hexagonal ZrBeSi in P-6m2, No. 187 was studied in r2SCAN, where its density equals 4.88 g/cm³, its energy above competing phases equals -104 meV/atom, its cohesive energy equals 5.50 eV/atom and its states at Fermi level equals 0.10 per eV per atom. Experimentally, ZrBeSi (filled NiAs type, P63/mmc) has a density of 4.95 g/cm³ (X-ray diffraction).
trigonal LuCuS2(11-20) surface in P3m1, No. 156 was studied in r2SCAN, where its surface energy equals 0.81 J/m².
Within optB86b-vdW, TeICl in P21/m is found to have a formation energy of -0.33 eV per atom.
Within r2SCAN+rVV10, MnBr3 in R3 is found to have a lead of parallel spins over the best other order of 11 meV per magnetic atom.
trigonal FeAu3Cl6 in P312, No. 149 was studied in r2SCAN+U+rVV10, where its largest atomic moment equals 4.02 μB, its magnetisation equals 0.00 T and its lead of parallel spins over the best other order equals -7.4 meV per magnetic atom.
Within r2SCAN, monoclinic RhVO4 in P2/c, No. 13 is found to have a volume of 10.2 Å³ per atom.
Ti2H3 in Pn-3m (no spin) was studied in r2SCAN, where its formation energy equals -0.49 eV per atom. Measurements on TiH1.5 (alloy, Fm-3m) find a formation enthalpy of -98.39 kJ/mol (reaction calorimetry with H2 gas at 323 K).
The (10-10) surface of wurtzite CdS in P63mc (18.2 Å film) was studied in PBE0@PBE, where its theoretical band gap equals 2.83 eV. Experiment gives bulk CdS (P63mc) a band gap of 2.5 eV.
monoclinic ZrSn2S6 in C2/m, No. 12 was studied in r2SCAN, where its theoretical band gap equals 1.13 eV.
orthorhombic GaAl2As3 in Imm2, No. 44 was studied in PBEsol, where its lowest optical phonon at the zone centre (negative if imaginary) equals 80.96 cm⁻¹, its mean lattice thermal conductivity at 300 K equals 38.49 W/(m K) and its mean lattice thermal conductivity at 300 K with a single isotope of each element equals 38.88 W/(m K).
Within LDA, rhombohedral MgZn4O5 in R3m, No. 160 is found to have a theoretical band gap of 0.91 eV. When Zn0.8Mg0.2O (alloy, wurtzite, P63mc) is measured, the optical gap is 3.75 eV (film, 300 K, nominal composition, Mg fraction 0.1725 by EDX, Tauc plot of absorption).
Within r2SCAN, trigonal Pt2In3 in P-3m1, No. 164 is found to have a density of 12.13 g/cm³, an energy above competing phases of 14 meV/atom, a cohesive energy of 4.31 eV/atom and a states at Fermi level of 0.20 per eV per atom.
Within r2SCAN, cubic CoRh2O4 in Fd-3m, No. 227 is found to have a density of 7.11 g/cm³ and a cohesive energy of 4.86 eV/atom.
Li2AlCrO4 in Pc was studied in r2SCAN+U, where its formation energy equals -2.68 eV per atom.
Within r2SCAN, orthorhombic Cs2Ba(O2)2 in Ibam, No. 72 is found to have a density of 4.99 g/cm³, an energy above competing phases of 11 meV/atom and a cohesive energy of 3.65 eV/atom.
NaY2FeO6 in P21/c was studied in PBE, where its formation energy equals -2.43 eV per atom.
Within VASP (PBEsol with hybrid band edges), ZnSe with 33% ZnTe, doped with 10^17 cm⁻³ As, grown at 800 °C with anion share 0.5 is found to have a log10 of the holes per cm³ of 15.08, a log10 of the solubility per cm³ of 17.09 and a supersaturation of -0.0334 eV.
Within r2SCAN+U, BaLaFeTiO6 in F-43m is found to have a largest atomic moment of 3.99 μB, a magnetisation of 0.00 T and a lead of parallel spins over the best other order of -20 meV per magnetic atom.
Within r2SCAN, Hf2Rh2SiTe in P-4m2 is found to have a density of 10.31 g/cm³ and a cohesive energy of 6.02 eV/atom.
tetragonal KLiSe in P4/nmm, No. 129 was studied in GW (G0W0@PBEsol), where its theoretical smallest direct gap equals 4.226 eV.
Within PBE, tetragonal Mg5Au2P4 in P-42m, No. 111 is found to have a formation energy of -0.45 eV per atom.
rutile SnO2 in P42/mnm (at 12 GPa) was studied in revPBE+D3, where its hole mass (harmonic mean over directions) equals 1.432 m_e.
Within PET-MAD-S 1.6 (machine-learned potential), rhombohedral MoSiC2 in R3m, No. 160 is found to have a bulk modulus of 214 GPa.
Within an independent-particle absorption spectrum (r2SCAN, shifted to HSE06's gap), orthorhombic K4CaZnTe4 in I222, No. 23 is found to have a birefringence at 589 nm of 0.081, a refractive index at 589 nm of 2.25 and a theoretical height of the onset of absorption above the band gap of 0.15 eV.
Within r2SCAN, rhombohedral GeS in R3m, No. 160 (remark: doubtful: it relaxed to a cell whose proportions differ from the given one's by over 8%) is found to have a volume of 21.3 Å³ per atom. Experiment gives GeS (Pnma) a volume of 20.54 Å³/atom (diffraction).
Within rSCAN, a 2D form of Sc2Se2Te is found to have a hole mass (harmonic mean over directions) of 0.185 m_e.
Within HSE06, rhombohedral Ba2CuO2I in R-3m, No. 166 is found to have a theoretical least direct gap of 3.70 eV.
Within diffusion Monte Carlo on cohesion (with LDA's fixed nodes), orthorhombic ScOCl in Pmmn, No. 59 is found to have a cohesive energy by diffusion Monte Carlo of 5.85 eV per atom.
tetragonal CsBr2F in P4/mmm, No. 123 ((001)-plane biaxial strain: +3%) was studied in PBEsol (remark: without LO-TO splitting), where its highest zone-center phonon frequency equals 273 cm⁻¹.
B2AsSb in R3m was studied in PBEsol, where its elastic constant C13 equals 39.19 GPa, its elastic constant C33 equals 287.8 GPa, its elastic constant C44 equals 92.24 GPa, its Poisson's ratio (Hill average) equals 0.167, its Vickers hardness (empirical estimate) equals 15.31 GPa and its longitudinal speed of sound in a polycrystal equals 6.632 km/s.
orthorhombic Na6MgCH4I8 in Pmm2, No. 25 was studied in r2SCAN, where its formation energy equals -1.09 eV per atom.
Within PBEsol, GaB2P3 in I-4m2 is found to have a bulk modulus of 133 GPa.